First-principles data

formula, space group, case, functional, remark, result, observed
ScPdPt2, "P4/mmm, tetragonal", -, DFT-r2SCAN, -, partial DOS of Sc 3d states at EF per eV and Sc atom 0.34; partial DOS of Pd 4d states at EF per eV and Pd atom 0.77; partial DOS of Pt 5d states at EF per eV and Pt atom 0.74, -
Ag5VS4F2, Amm2, holes, HSE06+SOC, -, Seebeck coefficient α for a doping density of 1e+18/cm³ at room temperature 616 μV/K; Seebeck coefficient α for a doping density of 1e+19/cm³ at room temperature 418 μV/K; Seebeck coefficient α for a doping density of 1e+20/cm³ at room temperature 225 μV/K; Seebeck coefficient α for a doping density of 1e+21/cm³ at room temperature 63 μV/K, -
Sr2CuFeO3S(0 0 1) surface, "P4/nmm, tetragonal", "outermost layer half a layer of Cu, subsurface S, from the bulk band edges", DFT-HSE06, -, CBM depth below vacuum 3.13 eV, -
K3Sr(BO3)2, "P-3m1, trigonal", -, DFT-r2SCAN, -, magnetisation μ0M 0.060 T; spin polarisation at the Fermi level -100 %, -
YZnAsO, P4/nmm, (001) surface, r2SCAN+rVV10, -, surface energy per unit area 1.05 J m-2, -
C12H14N2, "P2_1, monoclinic", -, DFT-HSE06, -, calculated minimum direct band gap 4.94 eV; calculated band gap including spin-orbit coupling 4.66 eV, -
Fe2CoPt7Ni4, "P4mm, tetragonal", -, DFT-PBEsol, -, DOS near EF (about ±0.4 eV) 1.250 states/eV per atom; spin polarization P close to the Fermi level -33.95 %; maximum local spin moment 2.873 μ_B, -
La4NS3, I4/mmm, -, DFT-r2SCAN, -, unscreened Drude plasma frequency ħω_p 4.82 eV; lowest bare plasma energy over all polarisations 4.34 eV; lowest plasmon frequency 2.00 eV; width of the transparency window above the plasmon 0.01 eV; −ε′/ε″ (633 nm) 0.35; total solar absorptance of an opaque surface 45 %, -
AgGaSe2 (silver gallium selenide), "Pmn2_1, orthorhombic", "(0 1 0) surface, outermost layer Se, subsurface Ag", r2SCAN+rVV10, -, surface energy per unit area 0.37 J m-2, -
In2Ga5As6Sb, "R3m, rhombohedral", -, r2SCANh, -, calculated smallest direct gap 0.480 eV, -
NiSn8, "P-62m, hexagonal", -, vdW-DF2, -, DOS near EF (about ±0.2 eV) 0.559 states/eV per atom, -
MgPt6Ga8, "R-3, rhombohedral", -, DFT-r2SCAN, -, imaginary dielectric function ε2 (interband only) at 3 eV 17; imaginary dielectric function ε2 (interband only) at 5 eV 7.8, -
L12 FePt3, Pm-3m, -1.5% uniaxial strain along [110], AM05, not the ground state, calculated energy gap 0.00 eV, -
SrZnP2, "Pnma, orthorhombic", -, DFT-r2SCAN, -, total solar absorptance of an opaque surface 68 %; visible transmittance T_vis at a film thickness of 10 nm 54 %; hyperbolic spectral bandwidth Δ(ħω) 0.00 eV; interband ε2 averaged over 800–2500 nm 5.8, -
Hf3N4 (hafnium(IV) nitride), "C2/m, monoclinic", "Co replacing Hf (CoHf), site 4i at 0.23 0 0.73, in the growth that favours it most", r2SCAN with HSE06 band edges, further charges may be stable, E_form at the VBM (q = +2) 3.03 eV; E_form at the VBM (q = +1) 3.64 eV; E_form at the VBM (q = 0) 4.10 eV; E_form at the VBM (q = -1) 4.96 eV; E_form at the VBM (q = -2) 6.49 eV, -
MnScO3, P63cm, -, r2SCAN+U and HSE06, -, frequency of the strongest IR mode 354 cm⁻¹; absolute infrared intensity of the most intense band 1582 km/mol; total IR intensity 5194 km/mol; highest polar longitudinal optical phonon frequency 789 cm⁻¹, -
Y2CrNiSi2C, Cm, -, DFT-r2SCAN, -, d ln M/d ln V 2.34; modulus of hydrostatic compression 124 GPa, -
chalcopyrite ZnSnAs2, I-42d, -, AM05, -, volume per atom 25.2 Å^3/atom, volume 25.04 Å³/atom (diffraction)
Cu3Si, Fm-3m, -, DFT-r2SCAN, -, reflectance at 450 nm 55 %; reflectance at 550 nm 48 %; reflectance at 633 nm 39 %; reflectance at 650 nm 35 %, -
"amorphous Al–Si–O–N (20.2 at.% Al, 20.2 at.% Si, 36.9 at.% O and 22.6 at.% N)", -, -, r2SCAN with HSE06's shift, a learned potential made the glass, calculated Eg (Tauc) 5.010 eV; optical constant n at 633 nm 1.776, -
SnSi23, "Pm-3n, cubic", -, DFT-r2SCAN, -, minimum Si–Si interatomic distance 2.36 Å; dNN(Sn–Si) 3.23 Å, -
Zr6RuIr, "I4/mmm, tetragonal", -, DFT-r2SCAN, -, imaginary dielectric function ε2 (interband only) at 3 eV 16; imaginary dielectric function ε2 (interband only) at 5 eV 11, -
KNdTe2, "R-3m, rhombohedral", -, r2SCAN+rVV10, -, Vzz(K) -0.67 ×10²¹ V/m²; ηQ(K) 0.00; magnitude of e²qQ/h at the K site 0.981 MHz; highest zero-field quadrupole resonance frequency of the K nuclei 0.490 MHz; Vzz(Te) -0.068 ×10²¹ V/m²; ηQ(Te) 0.00, -
SrAg2InGe, "Imm2, orthorhombic", -, DFT-r2SCAN, -, partial DOS of Sr 4d states at EF per eV and Sr atom 0.52; partial DOS of Ag 4d states at EF per eV and Ag atom 0.046; partial DOS of In 5s states at EF per eV and In atom 0.068; partial DOS of In 5p states at EF per eV and In atom 0.31; partial DOS of Ge 4s states at EF per eV and Ge atom 0.033; partial DOS of Ge 4p states at EF per eV and Ge atom 0.44, -
Ca3Ni4Ga4(2 1 1) surface, "I-43m, cubic", -, DFT-r2SCAN, -, ΔE_ads(H2O) at the r²SCAN level -0.87 eV; ΔE_ads(NH3) at the r²SCAN level -0.92 eV; r²SCAN relative adsorption energy ΔΔE_ads(H2O − NH3) 0.053 eV, -
Y2TeS, R3m, -, SCAN, doubtful: it includes the strain energy of another functional's geometry, energy relative to the P63/mmc phase 12.51 meV atom⁻¹, -
LaYTe2, "R3m, rhombohedral", -, r2SCAN+rVV10, -, electronic density of states at the Fermi level N(EF) 0.37 per eV per atom, -
Co3IrSb4Te4, "R3, rhombohedral", -, vdW-DF3-opt1, -, enthalpy of mixing ΔH_mix from the P213 end members IrSbTe and CoSbTe 6.478 meV atom⁻¹, -
Sr2Ir2Al, "Immm, orthorhombic", -, DFT-r2SCAN, -, shear modulus of elasticity 38.0 GPa; E 99.1 GPa; Poisson's ratio 0.31; density 8.57 g/cm3; modulus of hydrostatic compression 81.6 GPa; universal anisotropic index 0.45, -
ordered Sc2S0.5Se2.5, "C2/m, monoclinic", -, PET-OMAD-S (machine-learned potential), -, volume per atom 22.7 Å^3/atom, -
PbCu9Cd3Sb3S13, R3, -, DFT-HSE06, -, E_form -0.42 eV atom⁻¹, -
AcTl3, "Pm-3m, cubic", -, DFT-r2SCAN, -, n(Tl 6p) per atom summed over filled states 1.7; centre of gravity of the occupied Tl 6p states with respect to the Fermi energy -2.33 eV, -